Calculated properties

Task: estimate the r2SCAN+U+rVV10 result for wolframite nickel tungstate.
Answer: E_f -1.95 eV per atom
In experiments on it, the formation enthalpy is -1127 kJ/mol.

Q: What does MS0 give for Fe3Cu3Sb2As (P-6, No. 174) (remark: not the ground state; doubtful: it includes the strain energy of another functional's geometry)?
A: The E_f is 0.13 eV per atom.

Q: What does r2SCAN meta-GGA give for Li3WN3 (R3m, No. 160)?
A: The E_f is -0.72 eV per atom.

Q: What does r2SCAN meta-GGA give for CaMg2Ge2 (P4/nmm, No. 129)?
A: The E_f is -0.42 eV per atom.

Q: What does vdW-DF-cx give for Sc2LaNi (P4mm, No. 99)?
A: The E_f is -0.09 eV per atom.

Task: estimate the r2SCAN+rVV10 result for ordered BiSb0.5As0.5 (R3m, No. 160).
Answer: E_f -0.01 eV per atom

Task: estimate the r2SCAN meta-GGA result for CsVSe2 (P-1, No. 2).
Answer: E_f -1.21 eV per atom

Task: estimate the PBEsol+D3 result for Zn2Al2Te5 (P-3m1, No. 164) (remark: doubtful: it includes the strain energy of another functional's geometry).
Answer: E_f -0.25 eV per atom

Task: estimate the r2SCAN meta-GGA result for CuAg3In4Te8 (Cm, No. 8).
Answer: E_f -0.32 eV per atom

Q: What does r2SCAN+rVV10 give for PtS2 (P21/c)?
A: The E_f is -0.38 eV per atom.
Experiment gives PtS2 (hexagonal, P-3m1) a formation enthalpy of -110.9 kJ/mol (298 K).

Q: What does r2SCAN meta-GGA give for ordered CaMg1.5Zn0.5 (R-3m, No. 166)?
A: The E_f is -0.14 eV per atom.

Q: What does r2SCAN+rVV10 give for HfW2RuO8 (Cmm2, No. 35)?
A: The E_f is -2.30 eV per atom.

Q: What does DFT (PBEsol) give for InGa6N4As3 (R3m)?
A: The E_f is -0.10 eV per atom.

Q: What does r2SCAN meta-GGA give for Sc3NiIr2 (P-3m1, No. 164)?
A: The E_f is -0.92 eV per atom.

Q: What does r2SCAN+rVV10 give for RbTl2ClF2 (P21/m, No. 11)?
A: The E_f is -1.98 eV per atom.

Q: What does r2SCAN meta-GGA give for NiFeV4O12 (C2)?
A: The E_f is -2.27 eV per atom.

Q: What does DFT (PBEsol) give for Cd5ZnTeS3Se2 (Cm)?
A: The E_f is -0.56 eV per atom.

Task: estimate the r2SCAN meta-GGA result for Cu3Zn4 (I-43m, No. 217).
Answer: E_f 0.00 eV per atom

Q: What does r2SCAN meta-GGA give for Ca3Ga5 (Cmcm, No. 63)?
A: The E_f is -0.59 eV per atom.

Task: estimate the optB86b-vdW result for Sr2Mg5Ga3 (Amm2, No. 38) (remark: doubtful: it includes the strain energy of another functional's geometry).
Answer: E_f -0.27 eV per atom

Task: estimate the r2SCAN+D4 result for AgBi4Te7 (P-3m1, No. 164).
Answer: E_f -0.21 eV per atom

Q: What does DFT (PBEsol) give for In8N4P2SbAs (Cm, No. 8)?
A: The E_f is 0.14 eV per atom.

Q: What does r2SCAN meta-GGA give for Co2RuAlC (P4/mmm, No. 123)?
A: The E_f is -0.14 eV per atom.

Q: What does r2SCAN meta-GGA give for TiTa5C3 (C2/m)?
A: The E_f is -0.60 eV per atom.

Q: What does r2SCAN+SOC give for Ti3Ru2Zn (P4/mmm, No. 123)?
A: The E_f is -0.64 eV per atom.

Q: What does r2SCAN meta-GGA give for ThRhSi3 (I4mm, No. 107)?
A: The E_f is -0.83 eV per atom.

Q: What does r2SCAN meta-GGA give for SrLaMg2 (P4/mmm, No. 123)?
A: The E_f is -0.07 eV per atom.

Q: What does r2SCAN+rVV10 give for C6H9FO4 (P212121, No. 19)?
A: The E_f is -0.59 eV per atom.

Q: What does HSE06 hybrid DFT give for AuAg2Sb4 (C2/m)?
A: The E_f is 0.07 eV per atom.

Q: What does r2SCAN meta-GGA give for Pd3Se2 (C2/c, No. 15)?
A: The E_f is -0.24 eV per atom.

Task: estimate the r2SCAN meta-GGA result for Ga7P6As (R3m).
Answer: E_f -0.51 eV per atom

Task: estimate the r2SCAN+rVV10 result for Rh8Co (I4/mmm, No. 139) (remark: not the ground state; doubtful: it includes the strain energy of another functional's geometry).
Answer: E_f 0.04 eV per atom